Simulation summary

PET-OMat-S (machine-learned potential) predicts that Si₃Sb₄ in P6₃/m has a heat of formation of 0.39 eV per atom. DFT (r2SCAN) gives Tl2BaIrO6 in Pmn21 a heat of formation of -1.27 eV per atom. DFT (r2SCAN) gives wurtzite manganese selenide a heat of formation of -0.94 eV per atom. Experiment gives MnSe (Fm-3m) a formation enthalpy of -160 kJ/mol (powder, vapour decomposition). DFT (LDA) predicts that Ti₂SnO₆ in P3̄1m (remark: doubtful: it includes the strain energy of another functional's geometry) has a heat of formation of -2.86 eV per atom.